Computed values

DFT (r2SCAN) gives La3Ga2Al3O12 (space group #142) a cell volume per atom of 12.2 A^3/atom.
DFT (r2SCAN) gives La4Ag2N (space group C2/m) an E_f of -0.60 eV per atom.
Boltzmann equation in PET-MAD, on a structure that the potential relaxed and DFT didn't predicts that KNa2As (space group #225) (temperature: 300) has a coherence (tunnelling) conductivity normalised to total κ_L at room temperature (BTE, MLIP force constants) of 19.35 %, a proportion of heat-carrying phonon scattering due to 4-phonon interactions at room temperature (Peierls-Boltzmann equation, machine-learning force field) of 13.7 %, a phonon mean free path at 50% cumulative lattice thermal conductivity at room temperature (BTE, machine-learning potential) of 2.8 nm, a κ_L along a at room temperature (MLIP, BTE) of 0.91 W/(m K), a bb component of the lattice thermal conductivity tensor at room temperature (BTE with MLIP force constants) of 0.91 W/(m K) and a c-axis κ_lat at room temperature from Boltzmann transport with a machine-learned force field of 0.91 W/(m K).
r2SCAN+rVV10 gives CoGa2Se3 (space group Pm) a highest magnetic moment on any atom of 2.11 μ_B, a μ_0M_s of 0.16 T and an absolute spin polarisation at the Fermi level of 61 %.
hybrid DFT (HSE06) gives LuPd5Al4 (space group #123) a cell volume per atom of 15.3 A^3/atom.
HSE06+D3(BJ) gives C10H9NO2 (space group #4) a theoretical smallest valence-to-conduction band gap at the same k-point of 4.190 eV.
DFT (r2SCAN) gives CoUS3 (space group Pnma) an electric field gradient (EFG) V_zz at cobalt nuclei of -2.86 ×10²¹ V/m², an asymmetry parameter of the electric field gradient at Co of 0.48, a Co quadrupolar coupling constant C_Q (absolute value) of 29.0 MHz and a highest nuclear quadrupole resonance frequency of cobalt of 6.07 MHz.
r2SCAN+rVV10 gives C30H28CuN8O6S2 (space group #2) an elastic modulus c45 of 1.6 GPa, an elastic modulus c46 of 0.0 GPa and an elastic modulus c56 of -0.7 GPa.
DFT (r2SCAN) gives LiBaPuS3 (space group #63) a convex hull distance ΔE_hull of 0.0 meV atom⁻¹, a cohesive energy per atom of 4.74 eV per atom, a mass per unit volume of 5.43 g/cc and an energy of formation including the spin-orbit interaction of -2.109 eV per atom.
r2SCAN+rVV10 with HSE06 band edges predicts that a film of tetragonal Ba2CaWO6(112) on cubic ZnTe(110) has a VBO (Ba2CaWO6 relative to ZnTe) of -2.57 eV and a CBO (Ba2CaWO6 relative to ZnTe) of -0.357 eV.
r2SCAN+rVV10 predicts that Sc3TiMnP5 (space group P3m1) (remark: the magnetic order is undecided) has a highest magnetic moment on any atom of 3.46 μ_B, a μ_0M_s of 0.00 T, an absolute spin polarisation at the Fermi level of 0.00 % and an energy change from FM to the most stable non-FM ordering of -4 meV per magnetic atom.
hybrid DFT (HSE06) predicts that the (131) surface of Cd5ZnO6 (space group C2/m) (ending in Cd5ZnO6 over Cd5ZnO6, from the bulk band edges) has a surface electron affinity (EA) of 4.43 eV.
DFT (r2SCAN) predicts that Sr2Ir2Cu (space group Immm) has a bulk modulus K of 89 GPa.
DFT (r2SCAN) gives URuAl (space group #189) an interband imaginary permittivity ε″ at 0.5 eV of 92, an interband imaginary permittivity ε″ at 0.75 eV of 60, an interband imaginary permittivity ε″ at 1 eV of 48, an interband imaginary permittivity ε″ at 1.25 eV of 36, an interband imaginary permittivity ε″ at 1.5 eV of 29 and an interband imaginary permittivity ε″ at 2 eV of 27.
DFT (r2SCAN) predicts that Ag2PdP2O7 (space group C2/c) has an ε_inf of 3.78, an ionic dielectric constant ε_ion of 4.75, an optical index n of 1.94, a birefringence δ of 0.074, a reflectance in the transparent region below the gap of 0.103 and an α_el of 19.1 Å³ per formula unit.
DFT (r2SCAN) predicts that vanadium monosulfide (VS) (space group #194) (T = 300 K) has an a-axis lattice thermal conductivity of 22 W/(m K), a b-direction phonon thermal conductivity k_ph of 22 W/(m K) and a LTC along the c-axis of 26 W/(m K).
r2SCAN+rVV10 gives indium(III) telluride (In2Te3) (space group #44) a vibrational free energy at 50 K of 17 meV atom⁻¹, a vibrational free energy at 100 K of 8 meV atom⁻¹, a vibrational free energy at 200 K of -24 meV atom⁻¹, a vibrational free energy at 298 K of -68 meV atom⁻¹, a vibrational free energy at 600 K of -246 meV atom⁻¹ and a vibrational free energy at 1000 K of -543 meV atom⁻¹.
r2SCAN with HSE06 band edges predicts that the point defect Cl_O in LiCuCO3 (space group #14) (4e position (0.14, -0.0, 0.32), grown under conditions most conducive to this defect) has a formation energy at the VBM for charge state +1 of 2.06 eV, a formation energy at the VBM for charge state 0 of 2.96 eV and a formation energy at the VBM for charge state -1 of 4.02 eV.
DFT (r2SCAN) predicts that Cs4AuSb (space group #15) has a convex hull distance ΔE_hull of 33 meV atom⁻¹, a cohesive energy per atom of 1.91 eV per atom, a mass per unit volume of 4.69 g/cc and an energy of formation including the spin-orbit interaction of -0.441 eV per atom.
r2SCAN with HSE06 band edges gives the point defect V_O in TiSnO4 (space group #8) (2a position with (x, y, z) = (0.12, 0, 0.78)) (remark: further charges may be stable) an emission bandwidth at room temperature for hole capture by a center of charge +1 of 0.64 eV.
r2SCAN with HSE06 band edges predicts that the point defect Si_Al in Ba3Al(BO3)3 (space group #148) (Wyckoff 3b, (x, y, z) = (0, 0, 0.5)) has a number of unpaired electrons in the +1 charge state of 0.00, a number of unpaired electrons in the 0 charge state of 1 and a number of unpaired electrons in the -1 charge state of 0.00.
rev-vdW-DF2 predicts that CuBi (space group #51) ((001) plane strained biaxially by +2%) has a strain energy of 7.148 meV atom⁻¹ and a ⟨σ_∥⟩ (tension positive) of 2.587 GPa.
DFT (r2SCAN) predicts that CrNiSi (space group #62) has an E_f of -0.42 eV per atom.
DFT (PBEsol) predicts that cubic double perovskite barium zinc tungstate has an a-axis lattice constant of 8.089 Å, a mass per unit volume of 7.779 g/cc and a mean nearest-neighbour distance of 2.135 Å. Measurements on it find a = 8.118 Å (diffraction).
DFT (PBEsol) predicts that Ba3CaCo2O8 (space group #164) (remark: not the ground state) has a largest single-site spin moment (m_max) of 2.975 μ_B.
r2SCAN+rVV10 gives LaIrIn2Bi (space group #123) a centre of gravity of the occupied Bi 6p states with respect to the Fermi energy of -1.33 eV.
r2SCAN+rVV10 shifted to the HSE06 gap gives CsAs2Se4 (space group #2) a theoretical optical absorption onset relative to E_g of 0.20 eV, an E_onset (direct absorption, α = 10/μm) of 2.26 eV, a coefficient of direct absorption for 589 nm light of 0.00 per μm and an ideal solar cell efficiency η (thickness L = 0.5 μm, direct absorption) of 17.6 %.
r2SCAN+rVV10 predicts that CsGaSe2-mC64 (space group C2/c) (temperature: 300) has a r2SCAN Boltzmann-transport lattice thermal conductivity κ_l along the best-conducting direction at room temperature of 1.08 W/(m K), an isotope-pure κ_ph at room temperature, averaged over directions (BTE, r2SCAN) of 0.87 W/(m K), a relative weight of four-phonon processes in the scattering of heat-conducting phonons at room temperature (r2SCAN Boltzmann transport) of 11.1 %, a r2SCAN BTE mean free path Λ_50 at 50% thermal conductivity accumulation at room temperature of 20.7 nm, a r2SCAN phonon thermal conductivity in the a direction at room temperature from Boltzmann transport theory of 1.08 W/(m K) and a lattice thermal conductivity along the b axis at room temperature (BTE, r2SCAN) of 1.08 W/(m K).
DFT (r2SCAN) gives Mn2RhN (space group R-3m) a real dielectric function ε_1(633 nm) of -4.8 and an Im(ε) at 633 nm of 18.
DFT (PBEsol) gives ScCoC2 (space group Amm2) (remark: doubtful) an average Fermi velocity of 2.417 10⁵ m/s.
r2SCAN+rVV10 gives orthorhombic LaLuO3(100) grown on hexagonal WC(10-10) (remark: this method missed its lab check) a film ε_∞,zz (z along the surface normal) of 4.44.
DFT (r2SCAN) predicts that La8RuPd2C (space group #10) has a La-5d N(E_F) per eV per La atom of 0.97, a La-4f N(E_F) per eV per La atom of 0.088, a Ru-4d N(E_F) per eV per Ru atom of 0.26, a Pd-4d N(E_F) per eV per Pd atom of 0.084 and a C-2p N(E_F) per eV per C atom of 0.23.